DFT results

According to r2SCAN, YPtSb in #62 has a calculated band gap of 0.00 eV. When YPtSb (F-43m) is measured, the band gap is 0.16 eV (high-temperature resistivity).
According to an estimate of Ce³⁺'s light (PBEsol ΔSCF and a learned potential's force constants), CaSbF5 in #9 has an estimated Ce³⁺ Stokes shift of 0.42 eV and an est. emission FWHM per band (Ce³⁺ doublet, 300 K) of 257 meV.
At the HSE06 level, a (001)-oriented surface of SrSc2O4 in #62 (O-terminated, with SrO beneath, from the bulk band edges) shows a surface electron affinity (EA) of 1.21 eV.
At the r2SCAN+rVV10 level, a (100)-oriented surface of Nb2MnSi2 in #127 (t_film = 12.6 Å) (remark: not the ground state; doubtful: it includes the strain energy of another functional's geometry) shows a specific surface energy of 2.94 J m-2.